DFT results

compound & space group & system & functional & result & lab value \\
\hline
V$_3$GaC$_2$ & #194 & - & r2SCAN meta-GGA & constant-volume heat capacity (Cv, 50 K) 10.8 J/(mol K); constant-volume heat capacity (Cv, 100 K) 42.0 J/(mol K); constant-volume heat capacity (Cv, 200 K) 87.0 J/(mol K); constant-volume heat capacity (Cv, 298 K) 111.0 J/(mol K); constant-volume heat capacity (Cv, 600 K) 137.4 J/(mol K); constant-volume heat capacity (Cv, 1000 K) 145.2 J/(mol K) & - \\
Ca$_2$CdO$_3$ & #164 & - & PET-OMAD-S (machine-learned potential) & S(298.15 K) 139.14 J/(mol K) & - \\
NbP & P-6m2 & - & r2SCAN meta-GGA & total e–ph coupling constant 0.09; share of the total EPC constant due to the three lowest-frequency phonon branches 58 %; critical temperature for superconductivity 0.00 K; anisotropic T$_c$ 0.00 K; phonon-enhanced Sommerfeld coefficient 0.94 mJ/(K² mol of formula units); sum of the spin-up and spin-down DOS at the Fermi energy 0.18 per eV per atom & NbP (I41md): Sommerfeld coefficient = 0.15 mJ/(mol K²) (below 10 K, from the heat capacity, on a single crystal) \\
NiPdV2O8 & P-3m1 & - & r²SCAN+U & vibrational contribution to the entropy at 50 K 10 J/(mol K); vibrational contribution to the entropy at 100 K 44 J/(mol K); vibrational contribution to the entropy at 200 K 134 J/(mol K); vibrational contribution to the entropy at 298 K 214 J/(mol K); vibrational contribution to the entropy at 600 K 386 J/(mol K); vibrational contribution to the entropy at 1000 K 530 J/(mol K) & - \\
Zr2WMo3 & R-3m & - & PBEsol+DMFT & electronic specific heat coefficient C$_{el}$/T 7.602 mJ/(mol K²) & - \\
TaCrP & #129 & - & r2SCAN meta-GGA & E above hull 66 meV per atom; cohesive energy 5.57 eV atom⁻¹; DOS at E$_F$ 0.39 per eV per atom; γ$_{bare}$ 2.73 mJ/(mol K²); D$_{calc}$ 10.84 g cm⁻³; ΔH$_f$ (incl. SOC) -0.623 eV atom⁻¹ & - \\
YbMn$_4$Al$_8$ & #139 & - & r2SCAN meta-GGA & E above hull 1 meV per atom; cohesive energy 3.70 eV atom⁻¹; DOS at E$_F$ 0.56 per eV per atom; γ$_{bare}$ 17.2 mJ/(mol K²); D$_{calc}$ 5.02 g cm⁻³; ΔH$_f$ (incl. SOC) -0.342 eV atom⁻¹ & - \\
CoNiPd$_4$ & #65 & - & r2SCAN meta-GGA & E above hull 3 meV per atom; cohesive energy 4.32 eV atom⁻¹; DOS at E$_F$ 0.80 per eV per atom; γ$_{bare}$ 11.34 mJ/(mol K²); D$_{calc}$ 10.93 g cm⁻³ & - \\
Ti$_2$IrSi$_2$ & #127 & - & PBEsol+DMFT & electronic specific heat coefficient C$_{el}$/T 9.430 mJ/(mol K²) & - \\
NiPtZn2 & P4/mmm & - & r2SCAN meta-GGA & E above hull 12 meV per atom; cohesive energy 3.76 eV atom⁻¹; DOS at E$_F$ 0.29 per eV per atom; γ$_{bare}$ 2.76 mJ/(mol K²); D$_{calc}$ 12.3 g cm⁻³; ΔH$_f$ (incl. SOC) -0.427 eV atom⁻¹ & - \\
CeVO$_4$Cl & #12 & - & r2SCAN meta-GGA & vibrational contribution to the entropy at 50 K 14.7 J/(mol K); vibrational contribution to the entropy at 100 K 49.7 J/(mol K); vibrational contribution to the entropy at 200 K 116.9 J/(mol K); vibrational contribution to the entropy at 298 K 168.7 J/(mol K); vibrational contribution to the entropy at 600 K 275.1 J/(mol K); vibrational contribution to the entropy at 1000 K 360.5 J/(mol K) & - \\
Y3IrCuNiAl3 & P-6 & - & PBEsol+DMFT & electronic specific heat coefficient C$_{el}$/T 19.017 mJ/(mol K²) & - \\
CaAgAs & P-62m & - & r2SCAN meta-GGA & E above hull 0.0 meV per atom; cohesive energy 3.51 eV atom⁻¹; DOS at E$_F$ 0.003 per eV per atom; γ$_{bare}$ 0.024 mJ/(mol K²); D$_{calc}$ 5.77 g cm⁻³ & - \\
TiMo2AlC2 & P63/mmc & - & r2SCAN meta-GGA & constant-volume heat capacity (Cv, 50 K) 10.8 J/(mol K); constant-volume heat capacity (Cv, 100 K) 45.0 J/(mol K); constant-volume heat capacity (Cv, 200 K) 89.4 J/(mol K); constant-volume heat capacity (Cv, 298 K) 113.4 J/(mol K); constant-volume heat capacity (Cv, 600 K) 138.0 J/(mol K); constant-volume heat capacity (Cv, 1000 K) 145.2 J/(mol K) & - \\
Ti$_2$V$_3$B$_6$ & #65 & - & r2SCAN meta-GGA & E above hull 62 meV per atom; cohesive energy 6.41 eV atom⁻¹; DOS at E$_F$ 0.24 per eV per atom; γ$_{bare}$ 6.4 mJ/(mol K²); D$_{calc}$ 5.17 g cm⁻³ & - \\
LuCuO$_3$ & #167 & lattice parameters set to LaCuO$_3$ values & PBEsol+DMFT & electronic specific heat coefficient C$_{el}$/T 4.925 mJ/(mol K²) & - \\